First-principles data

Compound, Space group, Case, Method, Calculated band gap [eV], lab value
CsH2AsO4, Fdd2, -, GW (G₀W₀@r²SCAN), 7.65, -
PdNaIO6, P312, -, r2SCAN, 2.05, -
monazite-type strontium selenate, -, on the r2SCAN structure, QSGW, 8.75, -
BiBa2Sb3O8, Cm, -, r²SCAN50, 6.60, -
TaMo2Se6, Cm, -1.6% biaxial strain in the (001) plane, r²SCAN+D3(BJ), 0.00, -
Sn2HfSiO6, R3, "sheet, 4 layers", HSE06, 2.79, -
Nb2O2F3, C2/c, -, HSE06, 1.02, -
Bi3AlIn2, Cm, on the lattice of In2AlSb3, PBEsol, 0.00, -
NpLi2Te3, C2/m, -, HSE06, 1.42, -
InAlB2N4, Pm, -, evGW@r²SCAN, 3.92, -
Mn3VZr2, P63/mmc, -, r2SCAN, 0.00, -
magnesium orthosilicate (Mg2SiO4), Cmc21, at 5 GPa, PBE0, 7.83, Mg2SiO4 (Pnma) at ambient pressure: optical gap = 8.4 eV (optical absorption and reflectivity)
Ir3Ge, I4/mcm, -, r2SCAN, 0.00, -
MgTi3C, Pm-3m, on the lattice of Ti3AlC, HSE06, 0.00, -
fluorite-type In2Pt, -, +1.5% uniaxial strain along [110], SCAN+rVV10, 0.00, -
manganese bismuth telluride (Bi2MnTe4), R-3m, -, vdW-DF-cx, 0.31, "band gap = 0.17 eV (single crystal, 30 K, infrared interband onset)"
cubic zirconium tungstate, P213, on the r2SCAN structure, "G₀W₀@r²SCAN, plus r²SCAN's shift by spin-orbit coupling", 5.96, band gap = 4.0 eV (powder)
In2BF5, Cm, -, HSE06, 1.50, -
zinc-blende gallium phosphide, F-43m, -, HSE06, 2.26, band gap = 2.24 eV (p-type)
C14H10CuN2O11Sr, P-1, -, HSE06, 3.37, -
Bi4Se3O4, Amm2, -, LDA, 0.40, -
boron nitride (BN), Fmm2, -, HSE06, 4.68, "BN (hexagonal, P63/mmc): band gap = 5.95 eV (single crystal, direct)"
VO5I, Cc, -, HSE06, 3.33, -
InCr5S8, C2/m, -, HSE06, 1.77, -